Measurements on K (Im-3m) find a = 5.33 Å (bcc, 300 K). DFT-PBEsol gives body-centered cubic K (remark: doubtful) a lattice parameter a of 5.211 Å, a ⟨d$_{NN}$⟩ of 4.512 Å and a K–neighbour distance averaged over the 8 closest atoms of 4.512 Å.
DFT-PBEsol predicts that rhombohedral ordered In$_{0.5}$Al$_{0.5}$N in R3m has a lattice parameter a of 3.301 Å, a c of 16.41 Å, a density of 5.463 g cm⁻³, a ⟨d$_{NN}$⟩ of 1.952 Å, a minimum first-shell distance around N of 1.863 Å and a first-shell N bond distance (max.) of 2.175 Å.
Experimentally, BaF2 (Fm-3m) has a = 6.196 Å (fluorite, 298 K) and a density of 4.89 g/cm³ (undoped). DFT-PBEsol predicts that cubic BaF2 in Fm-3m has a lattice parameter a of 6.166 Å, a density of 4.969 g cm⁻³ and a ⟨d$_{NN}$⟩ of 2.670 Å.
DFT-PBEsol predicts that a S substitutional on B (SB) (6-fold site) in triclinic MnIrB$_2$P$_2$ in P1 (1 in 12) has a lattice parameter a of 3.172 Å, a length of lattice vector b of 4.369 Å, a c of 5.178 Å, an average nearest-neighbor distance at the 6-coordinate dopant site of 2.486 Å and a volume change per atom of 1.204 %.
DFT-PBEsol gives hexagonal Ru-Ir compound RuIr in P$\bar{6}$m2 a lattice parameter a of 2.707 Å, a c of 4.320 Å, a density of 17.77 g cm⁻³ and a ⟨d$_{NN}$⟩ of 2.666 Å.
Experiment gives GaP (F-43m) a = 5.45 Å (300 K) and a density of 4138 kg/m³ (zincblende, 298 K). DFT-PBE gives 3C-GaP a lattice parameter a of 5.506 Å, a density of 4.007 g cm⁻³, a ⟨d$_{NN}$⟩ of 2.384 Å and a shortest interatomic distance d$_{min}$ of 2.384 Å.
DFT-PBEsol gives tetragonal YNiBC in P4/nmm a lattice parameter a of 3.544 Å, a c of 7.496 Å, a density of 6.012 g cm⁻³ and a ⟨d$_{NN}$⟩ of 1.871 Å.
As measured, unstrained NbSiAs (P4/nmm) has a = 3.491, c = 7.899 Å. DFT-PBEsol gives tetragonal NbSiAs in P4/nmm (+1% biaxial strain in the (001) plane) a lattice parameter a of 3.509 Å, a c of 7.837 Å, a density of 6.742 g cm⁻³, a ⟨d$_{NN}$⟩ of 2.610 Å, a minimum first-shell distance around As of 2.689 Å and a first-shell As bond distance (max.) of 3.049 Å.